We ran r2SCAN with HSE06 band edges on F-site O in trirutile-type Li2GeF6 (4f site at (0.28, 0.28, 0)) and found that its zero-phonon line for hole capture in charge state -1 is 4.66 eV, its relaxation energy for hole capture in charge state -1 is 1.90 eV, its mean phonon energy E_ph for capture of a hole by the -1 charge state is 68 meV, its lower bound on the electron–phonon coupling strength (Huang–Rhys S) for hole capture at defect charge -1 is 27.9, its classical barrier ΔE_b for non-radiative hole capture in the -1 charge state is 1.01 eV and its photoluminescence peak energy for radiative recombination of a valence-band hole with the defect in charge state -1 is 2.76 eV.
When intermetallic VRuCo2 (P4/mmm) is calculated with GGA-PBEsol, the min. optical phonon freq. at Γ (imag. as negative) is 177.2 cm^-1.
We ran GGA-PBEsol on intermetallic TaAgGa2 (P4/mmm) and found that its incompressibility is 151 GPa.
When cubic CdSe(110) covered by chalcopyrite ZnSnSb2(110) is calculated with r2SCAN+rVV10 (remark: not checked against measurements), the valence band step from CdSe to ZnSnSb2 is 1.35 eV and the conduction band step from CdSe to ZnSnSb2 is 0.48 eV.
We ran r2SCAN+rVV10 on Pu3TeCl7 (P3m1) and found that its on-site magnetic moment m_Pu is 4.73 Bohr magnetons and its on-site magnetic moment m_Te is -0.11 Bohr magnetons.
When the strontium copper rhodium oxide Sr2CuRhO6 (I4/m) is calculated with r²SCAN (remark: may be too low, without LO-TO splitting), the upper limit of the phonon spectrum is 646 cm^-1.
When intermetallic ZrMnAu4 (C2/m) is calculated with GGA-PBEsol, the min. optical phonon freq. at Γ (imag. as negative) is 67.31 cm^-1.
When LaPt2As2 (P4/nmm) is calculated with r²SCAN, the heat of formation is -1.0 eV/atom.
We ran r2SCAN+rVV10 on the rubidium thallium selenide RbTlSe5 (Cm) and found that its volume per atom is 29 A^3/atom.
When hole carriers in H3 Ho1 O3 (P6_3/m) is calculated with HSE, the highest power factor normalised by the relaxation time at 300 K is 4.9 ×10¹⁰ W/(m K² s), the highest power factor normalised by the relaxation time at 600 K is 18 ×10¹⁰ W/(m K² s) and the highest power factor normalised by the relaxation time at 900 K is 30 ×10¹⁰ W/(m K² s).
We ran vdW-DF2 on 3C-SiC (F-43m) and found that its C33 is 375 GPa, its C44 is 234 GPa and its C66 is 234 GPa. Experimentally, it has a C44 of 256 GPa (zinc blende (3C, beta), quoted earlier experiment).
When the tantalum silicide Ta3Si2 (P4/mbm) is calculated with r²SCAN, the N(E_F) is 0.57 per eV per atom.
When Al2 Ni1 O6 Te1 (C2/c) is calculated with r2SCAN+U, the distance to the convex hull is 70 meV/atom, the mass per unit volume is 4.89 g/cm3 and the formation energy E_f calculated with spin–orbit coupling (SOC) is -2.239 eV/atom.
When intermetallic V3Fe (P4/mmm) is calculated with r²SCAN, the real part ε_1 of the complex permittivity for 633 nm light is -3.8 and the ε_2 at 633 nm is 31.
When the scandium iron carbide Sc3FeC4 (Immm) is calculated with r²SCAN, the average Sc Bader charge is 1.65 e, the average Fe Bader charge is 0.34 e and the average C Bader charge is -1.32 e.
When the zinc beryllium telluride ZnBe3Te4 (P6_3mc) is calculated with r2SCAN, harmonic, the frequency of the lowest-lying optic mode at the Brillouin-zone centre (r²SCAN, imaginary taken as negative) is 57 cm^-1, the r2SCAN wavenumber of the highest optical mode at Γ excluding the non-analytical term is 483 cm^-1, the r2SCAN frequency of the softest cell-doubling mode (imaginary shown as negative) is 47 cm^-1, the frequency of the most unstable phonon mode from r2SCAN (negative, or 0 if all modes are stable) is 0 cm^-1, the maximum phonon frequency (r2SCAN) is 491 cm^-1 and the average phonon frequency (r2SCAN) is 236 cm^-1.
We ran r²SCAN on intermetallic La3ZnSn3 (C2/m) and found that its stiffness matrix element C46 is -0.5 GPa.
When Zn2NBr (Pnma) is calculated with r²SCAN, the electron density-of-states effective mass is 0.24 m_e, the effective density of states for electrons at T = 300 K is 3e+18 cm⁻³, the spacing of the two lowest CBs is 1.59 eV, the hole effective mass m_p* is 1.4 m_e, the valence band DOS mass is 3.9 m_e and the effective density of states in the valence band at 300 K is 1.9e+20 cm⁻³.
When the (100) surface of silver ruthenium oxide Ag8Ru8O27 (Pm) is calculated with r²SCAN, the surface energy per unit area is 0.8 J/m².
We ran PET-OMAD-S (machine-learned potential) on the yttrium ruthenium phosphide YRu6P4 (P-6m2) and found that its volume per atom is 14 A^3/atom.
We ran r2SCAN+rVV10 on the strontium silver antimonide Sr3Ag2Sb3 (Cmcm) and found that its EFG tensor eigenvalue V_zz for Ag is 4.53 ×10²¹ V/m² and its EFG asymmetry parameter η at the Ag site is 0.33.
When Cl4 O2 Pu1 Tl2 (C2/m) is calculated with r2SCAN+rVV10, the effective density of states in the valence band at 300 K is 1.4e+20 cm⁻³, the energy separation to the next valence band of the same spin is 0.00 eV and the energy separation between the spin-up and spin-down valence-band maxima is 0.03 eV.
We ran r²SCAN on intermetallic Mg2Ir (I4/mmm) and found that its interband imaginary permittivity ε″ at 3 eV is 9.2 and its interband imaginary permittivity ε″ at 5 eV is 6.7.
We ran r2SCAN+SOC on In-site Ga in niobium vanadium indium carbide NbVInC (P-3m1) (with 25% gallium) and found that its average DOS within approximately ±0.4 eV of the Fermi level is 0.539 states/eV per atom.
We ran r²SCAN on the scandium cobalt zinc boride Sc2Co5ZnB2 (P4/mbm) and found that its shortest Co–B bond length is 2.05 angstrom, its shortest Sc–B bond length is 2.49 angstrom and its shortest Co–Zn bond length is 2.50 angstrom.
We ran DD-RSH-CAM on Zn on the P site in strontium zinc phosphide Sr2ZnP2 (Ibam) (remark: further charges may be stable) and found that its ε(+3/+2) − E_v is 0.21 eV, its E_c − ε(+3/+2) is 1.41 eV, its ε(+2/+1) − E_v is 0.57 eV, its E_c − ε(+2/+1) is 1.05 eV, its ε(+1/0) − E_v is 1.09 eV and its E_c − ε(+1/0) is 0.53 eV.
When awaruite (Ni3Fe) is calculated with SevenNet-0 (machine-learned potential), the min. optical phonon freq. at Γ (imag. as negative) is 193.1 cm^-1.
We ran r²SCAN on intermetallic FeNi5Pt2 (I4/mmm) and found that its CIE 1976 lightness is 87, its CIE a* is -1, its CIELAB b* is 4 and its CIELAB chroma C* is 4.
When V2Pt2S6TeSe (P1) (spins alternating (001) planes) is calculated with r²SCAN, the average DOS within approximately ±0.4 eV of the Fermi level is 0.277 states/eV per atom and the largest atomic spin magnetic moment is 0.954 Bohr magnetons.
We ran LDA on YLuIn2O6 (P-3m1) and found that its average electron effective mass is 0.30 m_e.
When glassy C:H (22 at.% H, ρ = 2.332 g/cm³) is calculated with r2SCAN+rVV10 (remark: a learned potential made the glass), the constant-volume specific heat (harmonic approximation, 100 K) is 0.123 J/g·K, the constant-volume specific heat (harmonic approximation, 150 K) is 0.269 J/g·K, the constant-volume specific heat (harmonic approximation, 200 K) is 0.440 J/g·K, the constant-volume specific heat (harmonic approximation, 250 K) is 0.621 J/g·K, the constant-volume specific heat (harmonic approximation, 300 K) is 0.802 J/g·K and the constant-volume specific heat (harmonic approximation, 400 K) is 1.13 J/g·K.
We ran r2SCAN with spin–orbit coupling on the calcium tin nitride CaSn2N2 (R-3m) and found that its r2SCAN band gap with spin-orbit coupling is 1.48 eV.